Computed values

formula, space group, system, lab value, theory, result
GaAl4As5, "R3m, rhombohedral", -, -, PBE+D3(BJ), calculated lowest direct band-gap energy E_dir 1.133 eV
CoAsP2, Imm2, -, -, r2SCAN+rVV10, E_hull (compound itself excluded from the hull) 29 meV per atom
Mg2ZnCl6, "C2/m, monoclinic", "ultrathin sheet, 1 layer", -, PET-OMat-S+D3(BJ) (machine-learned potential), cleaving energy 0.20 J/m^2
rock-salt RbI, Fm-3m, -, band gap 6.3 eV (NaCl structure), PBE0@PBE, calculated bandgap 5.62 eV
GaBP2, "P3m1, trigonal", at 3 GPa, -, PBEsol, lowest zone-centre optic mode frequency (negative when imaginary) 109.4 1/cm; orientation-averaged phonon thermal conductivity at 300 K 58.58 W m⁻¹ K⁻¹; 300 K lattice thermal conductivity (LTC) transverse to the c axis 65.54 W m⁻¹ K⁻¹; c-axis component of the lattice thermal conductivity tensor at 300 K 44.64 W m⁻¹ K⁻¹; average lattice thermal conductivity of the isotopically pure crystal at 300 K 61.67 W m⁻¹ K⁻¹
hafnium nitride iodide, "Pmmn, orthorhombic", -, -, rev-vdW-DF2, calculated E_g^dir 1.61 eV
half-Heusler titanium cobalt antimonide, -, -, -, DD-r2SCANH with spin-orbit coupling, calculated bandgap 1.40 eV
InFe3O6, R3, -, -, PBEsol, largest on-site spin moment 3.538 μ_B
AlSiS4, I-4, -, -, r2SCAN, maximum local magnetic moment 0.14 μ_B; magnetisation μ_0M 0.09 T; absolute value of the spin polarization at E_F 99 %; magnetic energy difference ΔE = E_other − E_FM (lowest-energy other order) 15 meV per magnetic atom
Nb2WCN2, P3m1, -, -, r2SCAN, "elastic stiffness constant C33 826.3 GPa; elastic stiffness constant C44 240.5 GPa; isotropically averaged Drude plasma energy 1.685 eV; basal-plane Drude plasma energy ħω_p 1.840 eV; free-carrier plasma energy in the c direction 1.323 eV; product of resistivity and electron mean free path, averaged over directions 53.41 10⁻¹⁶ Ω m²"
Nb3Os, "Pm-3n, cubic", on the lattice of Mo3Os, -, WC, density of electronic states g(E) within roughly 0.2 eV on either side of the Fermi level 0.621 states/eV per atom
Na9Ga25N25, "P3m1, trigonal", "wavelength: 1064, thickness: 10", -, PBEsol, CIE a* -7; b* value -8; chroma √(a*² + b*²) 10; solar absorptance of a flat surface 65 %; daylight transmittance at a film thickness of 10 nm 88 %; energy width of the hyperbolic regime 0.00 eV
Li2Mo3Ir15, "Cmcm, orthorhombic", no spin, -, r2SCAN, density ρ 18.82 g/cm³; E_coh 6.60 eV per atom; electronic DOS g(E_F) 0.666 per eV per atom
KLuO2, "R-3m, rhombohedral", -, -, HSE06, magnetic moment 0.00 Bohr magnetons per atom
lithium zinc nitride, "F-43m, cubic", -, band gap 1.98 eV (photoacoustic spectroscopy), DD-r2SCANH with spin-orbit coupling, calculated bandgap 2.12 eV
NaPaN2, "R-3m, rhombohedral", -, -, r2SCAN+rVV10, calculated bandgap 2.23 eV
full-Heusler Co2MnSn, -, "double counting: fixed, kelvin: 600", -, "PBEsol+DMFT at 600 K with a fixed double counting, paramagnetic", "DMFT bandgap E_g in the PM phase 0.0 eV; DMFT long-time local moment along one axis in the paramagnetic state, maximum over sites 3.6 μ_B; max. local √⟨m_z²⟩ (DMFT) 3.71 μ_B"
neodymium orthotantalate, "Pnma, orthorhombic", -, -, r2SCAN+rVV10, formation enthalpy -3.51 eV per atom
sodium disulphide, "P21/c, monoclinic", -, Na2S2 (P-62m): formation enthalpy -94.9 kcal/mol (298 K), r2SCAN, formation enthalpy -0.97 eV per atom
WRe, "Pm-3m, cubic", -, -, optB86b-vdW, formation enthalpy 0.10 eV per atom
Ba4HfSn3O12, "Im-3m, cubic", -, -, r2SCAN, formation enthalpy -2.77 eV per atom
Ta4Rh5Si3, "Pm, monoclinic", no spin, -, PBE, density ρ 12.12 g/cm³; E_coh 6.89 eV per atom; electronic DOS g(E_F) 0.62 per eV per atom
BaMgAsF, P4/nmm, -, -, HSE06, magnetic moment 0.00 Bohr magnetons per atom
W3S5Se, Cm, "sheet, 2 layers", -, PET-MAD-S 1.6+D3(BJ) (machine-learned potential), cleaving energy 0.52 J/m^2
Zn-doped GaSb (10^19.3 cm⁻³) grown at 525 °C with an anion share of 0.5, -, -, -, r2SCAN, log₁₀ of the free-hole density n_h in cm⁻³ 19.30; acceptor ionization energy 0.0106 eV; dopant supersaturation -0.638 eV
tungsten dioxydifluoride, "Fmm2, orthorhombic", -, -, "r2SCAN, of the electrons alone", birefringence magnitude 0.412; n 1.932
rubidium lead trifluoride, "R3c, rhombohedral", -, -, r2SCAN+rVV10, V/N 19.9 A^3/atom
RbKAsP2, "Fmmm, orthorhombic", -, -, "an independent-particle absorption spectrum (r2SCAN+rVV10, shifted to HSE06's gap)", theoretical maximum solar cell efficiency for a film 50 nm thick 15.1 %; 589 nm birefringence 2.732; n(589 nm) 3.19; calculated blueshift of the optical absorption onset from the electronic band gap 0.28 eV
BaPbSn2O6, "Imm2, orthorhombic", -, -, "an optimally tuned hybrid (PBE-based, with a spin-orbit correction)", calculated difference between the minimum direct gap and the fundamental gap with the optimally tuned hybrid functional 0.36 eV
AlGaSb2, "P-4m2, tetragonal", -, -, PBE, V/N 30.1 A^3/atom
AlB2-type NbB2, P6/mmm, -, -, PBEsol, basal-plane ρλ 6.204 10⁻¹⁶ Ω m²; out-of-plane (c-axis) ρλ product 5.798 10⁻¹⁶ Ω m²
PbCdSSe, R3m, -, -, PET-OMAD-S (machine-learned potential), G_Hill 24.87 GPa; Hill Young's modulus E_H 65.88 GPa; elastic stiffness constant C11 93.29 GPa; elastic stiffness constant C12 48.00 GPa; elastic stiffness constant C13 47.30 GPa; elastic stiffness constant C33 91.79 GPa